With r²SCAN, we obtain for tetragonal CuPt<sub>9</sub>Sb<sub>2</sub> [P4/mmm, tetragonal] an energy above the convex hull of 48 meV atom⁻¹, a cohesive energy of the solid of 5.19 eV/atom, a Fermi-level density of states of 0.50 per eV per atom, a bare electronic specific heat coefficient γ of 14.2 mJ/(mol K²), a calculated density of 17.97 g/cc and a spin-orbit-corrected formation energy per atom of -0.143 eV/atom. Calculations on Ti2TaSb [Ama2] with r²SCAN yield an energy above the convex hull of 83 meV atom⁻¹, a cohesive energy of the solid of 5.30 eV/atom, a Fermi-level density of states of 0.84 per eV per atom, a bare electronic specific heat coefficient γ of 7.92 mJ/(mol K²), a calculated density of 9.22 g/cc and a spin-orbit-corrected formation energy per atom of -0.330 eV/atom. With r²SCAN, we obtain for orthorhombic MnS<sub>5</sub>Sr<sub>2</sub>Zr [Cmc2<sub>1</sub>, orthorhombic] a Cv (T = 50 K) of 61.2 J/(mol K), a Cv (T = 100 K) of 131.4 J/(mol K), a Cv (T = 200 K) of 189.9 J/(mol K), a Cv (T = 298 K) of 207.9 J/(mol K), a Cv (T = 600 K) of 220.5 J/(mol K) and a Cv (T = 1000 K) of 223.2 J/(mol K). With r²SCAN, we obtain for orthorhombic DyGeSn [Cmcm, orthorhombic] a Cv (T = 50 K) of 33.6 J/(mol K), a Cv (T = 100 K) of 58.5 J/(mol K), a Cv (T = 200 K) of 70.2 J/(mol K), a Cv (T = 298 K) of 72.6 J/(mol K), a Cv (T = 600 K) of 74.4 J/(mol K) and a Cv (T = 1000 K) of 74.7 J/(mol K). Calculations on the (110) face of cubic GaRhSb [F-43m, cubic] (4.3 Å thick layer) with PBEsol+DMFT yield a Sommerfeld constant of 5.574 mJ/(mol K²). Calculations on monoclinic CN<sub>2</sub>Sc<sub>6</sub> [C2/m, monoclinic] with r²SCAN yield an energy above the convex hull of 22 meV atom⁻¹, a cohesive energy of the solid of 5.75 eV/atom, a Fermi-level density of states of 0.54 per eV per atom, a bare electronic specific heat coefficient γ of 11.43 mJ/(mol K²) and a calculated density of 3.47 g/cc. Calculations on tetragonal IrMgRhTa [I-4m2, tetragonal] with r²SCAN yield an energy above the convex hull of 3 meV atom⁻¹, a cohesive energy of the solid of 6.22 eV/atom, a Fermi-level density of states of 0.26 per eV per atom, a bare electronic specific heat coefficient γ of 2.48 mJ/(mol K²), a calculated density of 13.58 g/cc and a spin-orbit-corrected formation energy per atom of -0.662 eV/atom. Calculations on monoclinic Ge<sub>2</sub>SbSe<sub>3</sub> [P2<sub>1</sub>/m, monoclinic] with r²SCAN+rVV10 yield a phonon entropy at 50 K of 43.8 J/(mol K), a phonon entropy at 100 K of 105.6 J/(mol K), a phonon entropy at 200 K of 192.6 J/(mol K), a phonon entropy at 298 K of 249.0 J/(mol K), a phonon entropy at 600 K of 351.6 J/(mol K) and a phonon entropy at 1000 K of 427.8 J/(mol K). With r²SCAN, we obtain for RuAl2 [I4/mmm] a lowest zone-centre optic mode frequency (negative when imaginary) of 259.4 cm^-1, an isotropically averaged linear thermal expansion coefficient (TEC) at 300 K of 7.543 ppm/K, a CTE perpendicular to c at 300 K of 6.321 ppm/K, a linear thermal expansion coefficient parallel to the c axis at 300 K of 9.989 ppm/K, a macroscopic Grüneisen parameter at 300 K of 1.621 and a Cp (300 K) of 64.71 J/(mol K). In the lab, RuAl2 (orthorhombic TiSi2 type, Fddd) shows a heat capacity of 62.01 J/(mol K) (ceramic, 300 K, laser flash). Calculations on trigonal Pb<sub>3</sub>SeTe<sub>2</sub> [P-3m1, trigonal] with r²SCAN yield a S(298.15 K) of 327.72 J/(mol K). Calculations on glassy Te<sub>0.61</sub>Ge<sub>0.33</sub>Se<sub>0.06</sub> with r²SCAN+rVV10 (remark: a learned potential made the glass) yield a vibrational entropy S<sub>vib</sub> at 300 K of 5.60 k_B per atom and a zero-point vibrational energy (ZPVE) of 20.8 meV atom⁻¹. Calculations on cubic Co<sub>2</sub>ScTi [Fm-3m, cubic] with PBEsol+DMFT yield a Sommerfeld constant of 16.372 mJ/(mol K²). Calculations on hexagonal Na<sub>2</sub>PbTc [P-6m2, hexagonal] with PET-OMat, harmonic, on a structure that the potential relaxed and DFT didn't yield an upper-to-lower edge frequency ratio of the lowest phonon band gap (machine-learning potential, 1 if no gap) of 1.04, a zero-point energy from a machine-learned potential of 20.4 meV atom⁻¹ and a vibrational entropy at 298 K from a machine-learning potential of 182.0 J/(mol K). With r²SCAN+rVV10, we obtain for orthorhombic Ba<sub>7</sub>BiTe<sub>5</sub> [Cmcm, orthorhombic] an energy above the convex hull of 40 meV atom⁻¹, a cohesive energy of the solid of 4.18 eV/atom, a Fermi-level density of states of 0.17 per eV per atom, a bare electronic specific heat coefficient γ of 5.2 mJ/(mol K²), a calculated density of 5.15 g/cc and a spin-orbit-corrected formation energy per atom of -1.818 eV/atom. With PBEsol+DMFT, we obtain for CaPd2SiAs [Fmm2] a Sommerfeld constant of 4.840 mJ/(mol K²). Calculations on tetragonal AsCrMnO<sub>6</sub> [P4<sub>2</sub>nm, tetragonal] with r²SCAN+U yield a phonon entropy at 50 K of 1.8 J/(mol K), a phonon entropy at 100 K of 16.2 J/(mol K), a phonon entropy at 200 K of 65.7 J/(mol K), a phonon entropy at 298 K of 117.9 J/(mol K), a phonon entropy at 600 K of 243.9 J/(mol K) and a phonon entropy at 1000 K of 350.1 J/(mol K).